DFT results

Within r2SCAN, TiNb3 (space group Fm-3m) is found to have a lowest optical phonon at the zone centre (negative if imaginary) of 99.53 cm⁻¹, a mean linear thermal expansion coefficient at 300 K of 8.824 10⁻⁶/K, a mean Grüneisen parameter at 300 K of 1.780, a heat capacity at constant pressure at 300 K of 101.96 J/(mol K) and an entropy at 298.15 K of 154.32 J/(mol K).
Sr3Te2S (space group P-3m1, no. 164) was studied in r²SCAN+rVV10, where its vibrational entropy (50 K) equals 36.0 J/(mol K), its vibrational entropy (100 K) equals 101.4 J/(mol K), its vibrational entropy (200 K) equals 192.0 J/(mol K), its vibrational entropy (298 K) equals 249.6 J/(mol K), its vibrational entropy (600 K) equals 352.2 J/(mol K) and its vibrational entropy (1000 K) equals 428.4 J/(mol K).
Within r²SCAN+rVV10, KRhNpSe3 (space group P21/m) is found to have an energy above hull of 117 meV/atom, a cohesive energy of 4.53 eV/atom, a states at Fermi level of 0.34 per eV per atom, an unenhanced Sommerfeld coefficient of 4.74 mJ/(mol K²), a density of 6.17 g/cm³ and a formation energy with spin-orbit coupling of -1.215 eV/atom.
In experiments on LuPd3 (Pm-3m), the Sommerfeld coefficient is 3.5 mJ/(mol K²) (from 2 to 8 K, by relaxation calorimetry, on a polycrystal). Within r2SCAN, LuPd3 (space group Pm-3m, no. 221) is found to have an energy above hull of 0.0 meV/atom, a cohesive energy of 5.08 eV/atom, a states at Fermi level of 0.50 per eV per atom, an unenhanced Sommerfeld coefficient of 4.68 mJ/(mol K²) and a density of 12.36 g/cm³.
Within r2SCAN, Ni3GeB (space group P6_3/mmc, no. 194) is found to have an energy above hull of 97 meV/atom, a cohesive energy of 5.01 eV/atom, a states at Fermi level of 0.37 per eV per atom, an unenhanced Sommerfeld coefficient of 4.35 mJ/(mol K²) and a density of 8.26 g/cm³.
Hf3Ti3CuTe2 (space group P-62m, no. 189) was studied in PBEsol+DMFT, where its electronic heat capacity coefficient γ equals 14.049 mJ/(mol K²).
Au4HgP10 (space group R3m, no. 160) was studied in r2SCAN, where its energy above hull equals 72 meV/atom, its cohesive energy equals 3.25 eV/atom, its states at Fermi level equals 0.44 per eV per atom, its unenhanced Sommerfeld coefficient equals 15.6 mJ/(mol K²), its density equals 7.41 g/cm³ and its formation energy with spin-orbit coupling equals -0.070 eV/atom.
Within r²SCAN+rVV10, C10H8MnN6O4S2 (space group P-1, no. 2) is found to have an isochoric heat capacity (50 K) of 87 J/(mol K), an isochoric heat capacity (100 K) of 164 J/(mol K), an isochoric heat capacity (200 K) of 273 J/(mol K), an isochoric heat capacity (298 K) of 360 J/(mol K), an isochoric heat capacity (600 K) of 536 J/(mol K) and an isochoric heat capacity (1000 K) of 642 J/(mol K).